Simulation summary

Task: estimate the GGA-PBEsol result for Zn5Pb2S4Se3 (R3m).
Answer: cell volume per atom 24.0 Å^3/atom

Q: What does r2SCAN+rVV10 give for Ag2Ba2S3 (C2/m)?
A: The cell volume per atom is 25.1 Å^3/atom.

Q: What does MS1 give for Ta2Tl (I4/mmm)?
A: The cell volume per atom is 19.1 Å^3/atom.

Q: What does BEEF-vdW give for 2H-niobium ditelluride?
A: The cell volume per atom is 27.8 Å^3/atom.
When NbTe2 (C2/m) is measured, the volume is 26.20 Å³/atom (diffraction).